With DFT (r2SCAN), we obtain for Sr16Cu8O16(BO3)(CO3)7 [P1, no. 1] a states at the Fermi level per eV per atom of its element (Sr 4d) of 0.001, a states at the Fermi level per eV per atom of its element (Cu 3d) of 0.20, a states at the Fermi level per eV per atom of its element (B 2p) of 0.00, a states at the Fermi level per eV per atom of its element (C 2p) of 0.00 and a states at the Fermi level per eV per atom of its element (O 2p) of 0.057. Calculations on K2Ca2SbP [P4mm, no. 99] with r2SCAN+rVV10 yield an energy above hull of 31 meV/atom, a cohesive energy of 3.06 eV/atom, a density of 2.49 g/cm³ and a formation energy with spin-orbit coupling of -0.954 eV/atom. Calculations on RuIn3(101) on an InGaAs2(100) [zincblende (110)] substrate with r2SCAN+rVV10 yield a work of separation of 1.37 J/m², a shortest distance across of 2.62 Å and an interface dipole of -0.597 eV. With vdW-DF3-opt1, we obtain for PdPbI6 [R-3m, no. 166] (+1.5% biaxial strain in the (0001) plane) (remark: doubtful: the average over energy may be far from the value at the Fermi level itself, and can even change the other way) a density of states within about 0.2 eV of the Fermi level of 0.558 states/eV per atom. Calculations on C12H8O4 [P-1, no. 2] with r2SCAN+rVV10 shifted to the HSE06 gap yield an onset of direct absorption at 1 per μm of 3.23 eV, a calculated onset above band gap of 0.10 eV, an onset of direct absorption at 10 per μm of 3.50 eV, a direct absorption at 589 nm of 0.00 per μm and an efficiency of an ideal solar cell 0.5 μm thick by direct absorption of 2.6 %. Calculations on mottramite (lead copper vanadate hydroxide) with r2SCAN+U yield an electrons per atom (filled shells, V 3d) of 2.9, a band centre from the valence band top (filled shells, V 3d) of -3.32 eV, an electrons per atom (filled shells, O 2p) of 4.9, a band centre from the valence band top (filled shells, O 2p) of -2.72 eV, an electrons per atom (filled shells, H 1s) of 0.3 and a band centre from the valence band top (filled shells, H 1s) of -6.36 eV. Calculations on indium(III) arsenide [P4_2/mnm, no. 136] with GW (G0W0@HSE06) yield a calculated band gap of 0.55 eV. In the lab, InAs (F-43m) shows a band gap of 0.35 eV (298 K). With r2SCAN+rVV10, we obtain for C12H8MoN2O4Zn [P21/m] a hole mass (along b) of 1.1 m_e, a hole mass (at 7° from c) of 2.6 m_e and a hole mass (at 7° from the normal to the bc plane) of 8.2 m_e. Calculations on the (11-20) Mg3Ga2S6 surface [R3, no. 146] (MgS2 termination above 2 Mg, from the bulk band edges) with DFT (r2SCAN) yield a surface electron affinity of 3.56 eV. With DFT (r2SCAN), we obtain for Ti4SiPN2 [P-6m2] a unscreened plasma energy of free electrons of 3.89 eV, a least unscreened plasma energy over polarisations of 2.85 eV, a lowest plasmon of 16.39 eV, a plasmonic quality −ε1/ε2 at 633 nm of 0.07, a sunlight absorbed by an opaque piece of 40 % and a daylight through a 10 nm film of 19 %. With HSE12s, we obtain for elemental selenium [Pm-3m, no. 221] (at 1.5 GPa) a volume of 21.0 Å³ per atom. In experiments on Se (P21/c) at ambient pressure, the volume is 30.28 Å³/atom (diffraction). With DFT (r2SCAN), we obtain for PtGeS [Pca2_1, no. 29] (remark: signs depend on the cell's orientation) a Pockels coefficient (r33) of 0.55 pm/V, a Pockels coefficient (r51) of -0.38 pm/V, a Pockels coefficient (r42) of -0.36 pm/V, a Pockels coefficient (r13) of -0.16 pm/V and a Pockels coefficient (r23) of 0.03 pm/V. With DD-r2SCANH, we obtain for Ag3CuS2 [I4_1/a, no. 88] (-0.8% biaxial strain in the (001) plane) a calculated band gap of 1.88 eV. Measurements on unstrained Ag3CuS2 (jalpaite, I41/amd) find a band gap of 1.05 eV (298 K, direct). Calculations on triiron aluminide [I4/mmm, no. 139] with DFT (r2SCAN) yield a shear modulus of 50 GPa and a Young's modulus of 135 GPa. When Fe3Al (D03, Fm-3m) is measured, the Young's modulus is 141 GPa (298 K). Calculations on the (10-12) scandium polonide surface [P6_3/mmc, no. 194] with DFT (PBEsol) yield a surface energy of 0.68 J/m². With r2SCAN shifted to the HSE06 gap, we obtain for BaSr2MoN4 [Pmn2_1, no. 31] a refractive index at 589 nm (along a) of 2.44, a refractive index at 589 nm (along b) of 2.44 and a refractive index at 589 nm (along c) of 2.40. With DFT (r2SCAN), we obtain for Y2NiRh4As3 [P-4m2, no. 115] a states at the Fermi level per eV per atom of its element (Y 4d) of 0.41, a states at the Fermi level per eV per atom of its element (Ni 3d) of 1.23, a states at the Fermi level per eV per atom of its element (Rh 4d) of 0.50, a states at the Fermi level per eV per atom of its element (As 4s) of 0.014 and a states at the Fermi level per eV per atom of its element (As 4p) of 0.21. With r2SCAN with spin–orbit coupling, we obtain for NiPd14Ga [Amm2, no. 38] a bound on the energy product of 10 kJ/m³ and a spin magnetisation of 0.23 T. With r2SCAN+rVV10, we obtain for SrAlBi [Pnma, no. 62] (remark: metallic, and in good metals electrons carry most of the heat) a bulk over shear modulus of 1.99, a longitudinal sound speed of 3.32 km/s, a transverse sound speed of 1.82 km/s, a mean sound speed of 2.03 km/s, a Debye temperature of 191 K and a minimum lattice thermal conductivity of 0.39 W/(m K). Calculations on Lu2O3(110) on a cubic HfO2(110) substrate with r2SCAN+rVV10 yield a work of separation of 3.53 J/m², a shortest distance across of 2.06 Å and an interface dipole of -0.81 eV. With DFT (r2SCAN), we obtain for Ba4BiSn3O12 [Im-3m, no. 229] a field gradient Vzz (Ba) of 3.22 ×10²¹ V/m², a field gradient's asymmetry (Ba) of 0.00, a quadrupole coupling size (Ba) of 18.4 MHz, a highest NQR line (Ba) of 9.18 MHz, a field gradient Vzz (Bi) of 0.00 ×10²¹ V/m² and a field gradient Vzz (Sn) of -4.71 ×10²¹ V/m². Calculations on a-Se45Ge34As21 with r2SCAN+rVV10 (remark: a learned potential made the glass) yield a mean Born charge (As) of 0.15 e, a mean Born charge (Ge) of 2.06 e and a mean Born charge (Se) of -1.61 e. Calculations on the 119Sn Mössbauer spectrum of BaIr2Sn2 [I4/mmm] with DFT (r2SCAN) yield an isomer shift against CaSnO3 or SnO2 (Sn) of 1.71 mm/s, a quadrupole splitting (Sn) of 0.39 mm/s, a field gradient Vzz (Sn) of -4.69 ×10²¹ V/m² and a field gradient's asymmetry (Sn) of 0.00. Calculations on AgZr2(PO4)3 [R-3c] with DFT (r2SCAN) yield an energy above hull of 0.0 meV/atom, a cohesive energy of 6.00 eV/atom and a density of 3.68 g/cm³.